{"compound": "YLiTe2", "space_group": "R-3m", "method": "PBEsol", "bulk modulus B0 [GPa]": 37}
{"compound": "Al11MnCa", "space_group": "C2/m", "method": "r2SCAN", "Ca 3d PDOS at EF (states/eV/Ca atom)": 0.29, "Mn 3d PDOS at EF (states/eV/Mn atom)": 0.91, "Al 3p PDOS at EF (states/eV/Al atom)": 0.23}
{"compound": "Ca9O2F14", "space_group": "P-3", "method": "HSE06", "computed lowest direct bandgap [eV]": 6.19, "computed Eg^SOC [eV]": 6.18}
{"compound": "BaIn2Se4", "space_group": "Cccm", "experimental value": "BaIn2Se4 (Fddd): band gap 2.62 eV (single crystal, 11 K, optical energy gap)", "method": "r²SCAN+SOC", "bandgap (r2SCAN, SOC included) [eV]": 2.28}
{"compound": "La6Ge2PTe3", "space_group": "C2/m", "method": "r²SCAN+rVV10", "density of states at the Fermi level with spin-orbit coupling [per eV per atom]": 0.24}
{"compound": "LaY2TaO7", "space_group": "Cmcm", "system": "holes", "method": "HSE06+SOC", "S (600 K, doping 1e+18 cm⁻³) [μV/K]": 673, "S (600 K, doping 1e+19 cm⁻³) [μV/K]": 475, "S (600 K, doping 1e+20 cm⁻³) [μV/K]": 281, "S (600 K, doping 1e+21 cm⁻³) [μV/K]": 118}
{"compound": "ordered Cd0.5Hg0.5Se", "space_group": "I-42d", "system": "Br_Se center, 1 in 16", "method": "r2SCAN", "substitutional energy [eV]": 0.02}
{"compound": "PbTaSe2", "space_group": "P-6m2", "method": "HSE06", "E_f [eV per atom]": -0.77}
{"compound": "Sc3CoAu2", "space_group": "P4/mmm", "method": "BLYP", "average volume per atom [A^3/atom]": 19.1}
{"compound": "IrFeSrAs2", "space_group": "I-4m2", "method": "r2SCAN", "arsenic electric field gradient (Vzz) [×10²¹ V/m²]": -5.02, "asymmetry parameter of the electric field gradient at As": 0.84, "unsigned quadrupole coupling constant (QCC) of As [MHz]": 37.7, "highest As NQR frequency [MHz]": 21.0}
{"compound": "ordered BaSe0.5Te0.5", "space_group": "Pmmn", "method": "r2SCAN", "lattice constant a [angstrom]": 4.826, "lattice parameter b [angstrom]": 6.880, "c [angstrom]": 9.711, "crystal density [g/cm^3]": 4.956, "mean NN distance [angstrom]": 3.358, "average distance from Se to its 6 nearest neighbors [angstrom]": 3.371}
{"compound": "hafnium oxide (HfO2)", "space_group": "Pca21", "system": "+1% uniaxial strain along [100]", "experimental value": "unstrained HfO2 (P21/c): volume 11.53 Å³/atom (diffraction)", "method": "PET-OMAD-S (machine-learned potential)", "average volume per atom [A^3/atom]": 11.0}
{"compound": "AlMgY2", "space_group": "Fm-3m", "method": "r2SCAN", "volume-normalized absorption cross section of a small nanosphere in water (400–700 nm) [μm²/μm³]": 15, "volume-normalized absorption cross section of a small nanosphere in water (700–1350 nm) [μm²/μm³]": 3.9}
{"compound": "Nb7S3", "space_group": "C2/m", "system": "no spin", "method": "r2SCAN", "crystal density [g/cm^3]": 7.10, "cohesive energy (E_coh) [eV per atom]": 6.01, "N(EF) [per eV per atom]": 0.632}
{"compound": "Ho2Si4CN6", "space_group": "P21/c", "system": "B_C center, in the growth that favours it most", "method": "r²SCAN with HSE06 band edges", "E_form (EF at midgap) [eV]": 1.32}
{"compound": "Cr2AlTe4", "space_group": "Fd-3m", "method": "r²SCAN+rVV10", "net spin moment [μ_B/atom]": 0.99}